When Ti2SnC (P63/mmc) is measured, the shear modulus is 83.9 GPa, the Young's modulus is 207.4 GPa and the Poisson's ratio is 0.24. When Ti₂SnC MAX phase in P6₃/mmc is calculated with r2SCANh, the isotropic shear modulus is 103 GPa, the isotropic Young's modulus is 251 GPa, the isotropic Poisson's ratio is 0.217, the elastic constant C11 is 289 GPa, the elastic constant C12 is 91.2 GPa and the elastic constant C13 is 70.8 GPa.
In experiments on RbI (Fm-3m), the shear modulus is 5 GPa, the Young's modulus is 13.04 GPa (NaCl structure, polycrystal, 298 K, Voigt-Reuss-Hill average of single-crystal constants, from single-crystal elastic constants), the Poisson's ratio is 0.31 (polycrystal, 298 K), the C11 is 25.56 GPa (cubic, single crystal, 300 K) and the C12 is 3.7 GPa (NaCl structure, single crystal, 298 K, adiabatic, ultrasonic). When rock-salt RbI is calculated with MS2, the isotropic shear modulus is 5.41 GPa, the isotropic Young's modulus is 13.9 GPa, the isotropic Poisson's ratio is 0.286, the elastic constant C11 is 26.6 GPa, the elastic constant C12 is 3.0 GPa and the elastic constant C13 is 3.0 GPa.
In the lab, MgSiO3 (R-3) shows a shear modulus of 132 GPa (ilmenite, 298 K, Voigt-Reuss-Hill average), a Poisson's ratio of 0.24 (akimotoite), a C11 of 472 GPa (ilmenite, single crystal), a C12 of 168 GPa (ilmenite structure, 298 K) and a C13 of 70 GPa (ilmenite, single crystal). In the lab, MgSiO3 (phase not stated) shows a Young's modulus of 90 GPa (ceramic). We ran r2SCAN+D4 on akimotoite (MgSiO₃) in R3̄ and found that its isotropic shear modulus is 137 GPa, its isotropic Young's modulus is 339 GPa, its isotropic Poisson's ratio is 0.238, its elastic constant C11 is 471 GPa, its elastic constant C12 is 154 GPa and its elastic constant C13 is 83.5 GPa.
Experiment gives Y (P63/mmc) a shear modulus of 25.8 GPa (hcp), a Young's modulus of 64 GPa, a Poisson's ratio of 0.243 (polycrystal, 295 K), a C11 of 77.9 GPa and a C13 of 21 GPa (hcp, single crystal, 350 K). We ran vdW-DF2 on hcp Y and found that its isotropic shear modulus is 22.7 GPa, its isotropic Young's modulus is 57.7 GPa, its isotropic Poisson's ratio is 0.270, its elastic constant C11 is 70.0 GPa and its elastic constant C13 is 24.1 GPa.